r2SCAN meta-GGA gives the (11-20) surface of La2LuScO6 in P3m1 (3.7 Å film) a surface ionisation energy of 4.06 eV.

r2SCAN+rVV10 gives 2H-NbSe2 a plasma energy of 1.53 eV, a Fermi-surface rms average of v_F of 2.73 ×10⁵ m/s, a ρλ of 64.3 ×10⁻¹⁶ Ω m², an ω_p,min of 1.33 eV, a maximum plasma energy ħω_p of 1.62 eV and an electrical resistivity times electron mean free path (ρ·λ) for transport along the best axis of 57.7 ×10⁻¹⁶ Ω m². Measurements on NbSe2 (P63/mmc) find a plasma energy of 1.21 eV (along c, from the integrated optical conductivity, on a single crystal).

r2SCAN+U predicts that CoFe3Rh8O16 in Cm has a formation energy of -1.07 eV/atom.

r2SCAN+rVV10 predicts that amorphous Sb18Se82 (remark: a learned potential made the glass) has a harmonic vibrational heat capacity per unit mass at 100 K of 0.216 J/g·K, a harmonic vibrational heat capacity per unit mass at 150 K of 0.249 J/g·K, a harmonic vibrational heat capacity per unit mass at 200 K of 0.264 J/g·K, a harmonic vibrational heat capacity per unit mass at 250 K of 0.272 J/g·K, a harmonic vibrational heat capacity per unit mass at room temperature of 0.276 J/g·K and a harmonic vibrational heat capacity per unit mass at 400 K of 0.281 J/g·K.

r2SCAN meta-GGA predicts that the (130) surface plane of Ca4N2S in Cmcm (top layer CaS, then 2 Ca, from the bulk band edges) has a surface ionisation energy of 3.21 eV.

MACE-MPA-0 (machine-learned potential) gives akimotoite (MgSiO3) in R-3 (+6.75% shear strain between [11-20] and [0001]) a ΔE vs. the undeformed cell of 12.12 meV/atom and a τ_shear of 6.299 GPa.

r2SCAN meta-GGA gives La2Ag2Al3 in C2/m a resistivity × MFP, worst axis of 24.3 ×10⁻¹⁶ Ω m².

r2SCAN meta-GGA predicts that Cu2PdGa in P4/mmm has a Pd quadrupolar coupling constant C_Q (absolute value) of 105 MHz, a highest NQR transition frequency for Pd of 31.4 MHz, a gallium electric field gradient (V_zz) of 2.10 ×10²¹ V/m², a gallium electric field gradient (EFG) asymmetry parameter of 0.00, a Ga quadrupolar coupling constant C_Q (absolute value) of 8.68 MHz and a highest NQR transition frequency for Ga of 4.34 MHz.